r²SCAN+rVV10 gives melt-quenched amorphous Te-Se-Sb (37 at.% Se and 9 at.% Sb, balance Te) (remark: a learned potential made the glass; this method failed its lab check; its conductivities tend to be low) an Allen-Feldman thermal conductivity at 100 K of 0.135 W/(m K), an Allen-Feldman thermal conductivity at 150 K of 0.140 W/(m K), an Allen-Feldman thermal conductivity at 200 K of 0.142 W/(m K), an Allen-Feldman thermal conductivity at 250 K of 0.143 W/(m K), an Allen-Feldman thermal conductivity at 400 K of 0.144 W/(m K) and an Allen-Feldman thermal conductivity at 500 K of 0.144 W/(m K).
r²SCAN gives ScCoSr2AsO3 (space group P4/nmm, tetragonal) a pressure derivative of the highest mode frequency of 4.7 cm-1/GPa, a mode Grüneisen parameter of the highest-frequency phonon of 0.70, a lowest mode Grüneisen parameter γi, excluding modes below 50 cm-1 of 0.29 and an elastic bulk modulus of 99 GPa.
r²SCAN predicts that HfRu5Ga4 (space group P4/mmm) has a Hf 5d contribution to N(EF) in states per eV per Hf atom of 0.21, a Ru 4d contribution to N(EF) in states per eV per Ru atom of 1.07, a Ga 4s contribution to N(EF) in states per eV per Ga atom of 0.009 and a Ga 4p contribution to N(EF) in states per eV per Ga atom of 0.14.
r²SCAN predicts that calcium zirconium phosphate (space group R-3, rhombohedral) has an energy above the convex hull of 0.0 meV atom⁻¹, a cohesive energy of 6.26 eV atom⁻¹ and a density of 3.16 g cm⁻³.
PBE+D3 predicts that θ-copper dialuminide (space group I4/mcm, tetragonal) has a bulk modulus B of 112 GPa. Experiment gives it a bulk modulus of 117 GPa (powder, equation of state fit).
r²SCAN predicts that cubic dimagnesium germanide has a unit cell dimension a of 6.367 Å, a density of 3.120 g cm⁻³ and an average nearest-neighbor distance of 2.757 Å. In the lab, Mg2Ge (Fm-3m) shows a = 6.38 Å (300 K) and a density of 3.091 g/cm³ (CaF2 type, X-ray).
r²SCAN gives AlNi5 (space group P-62m, hexagonal) a Bader volume averaged over Ni sites of 12.0 Å³ and a Bader volume averaged over Al sites of 5.0 Å³.
r²SCAN predicts that InZn3Ti4 (space group P4/mmm, tetragonal) has a bulk modulus B of 111 GPa.
r²SCAN+rVV10 predicts that Al2CaTe4 (space group I422, tetragonal) has a shear modulus of 15.4 GPa, a Young modulus of 39.8 GPa, a Poisson coefficient of 0.29, a density of 4.58 g cm⁻³, an incompressibility K of 30.4 GPa and a universal anisotropy index A^U of 3.2.
r²SCAN predicts that PdYAs2 (space group P4/nmm, tetragonal) has an Y 4d contribution to N(EF) in states per eV per Y atom of 0.61, a Pd 4d contribution to N(EF) in states per eV per Pd atom of 0.89, an As 4s contribution to N(EF) in states per eV per As atom of 0.025 and an As 4p contribution to N(EF) in states per eV per As atom of 0.63.
r²SCAN+rVV10 gives BiInBa (space group P3m1, trigonal) an atomic volume of 37.1 Å³/atom.
HSE06 + SOC predicts that electrons in Ba2ZnSbN (space group P21/m) has a thermoelectric power (TEP) at 900 K with doping of 1e+18 per cubic centimetre of -348 μV/K, a thermoelectric power (TEP) at 900 K with doping of 1e+19 per cubic centimetre of -495 μV/K, a thermoelectric power (TEP) at 900 K with doping of 1e+20 per cubic centimetre of -304 μV/K and a thermoelectric power (TEP) at 900 K with doping of 1e+21 per cubic centimetre of -121 μV/K.
r²SCAN predicts that Pb6S5Se (space group P-3m1, trigonal) (remark: without LO-TO splitting) has a highest Γ-point phonon frequency of 234 1/cm.
r²SCAN predicts that RuNiMnGe (space group F-43m, cubic) has a wavelength of the reflectance dip of 390 nm and a reflectance R(λ_dip) of 42 %.
r²SCAN predicts that Be2LiBO4 (space group Pc, monoclinic) has a shear modulus of 135 GPa and a Young modulus of 330 GPa.
r²SCAN+rVV10 predicts that trigonal BaMg2P2 (0001) on a hexagonal BaAgSb (0001) substrate has a W_sep of 0.430 J/m^2, a shortest nearest-neighbour distance across the interface of 2.91 Å and an interface dipole of 1.20 eV.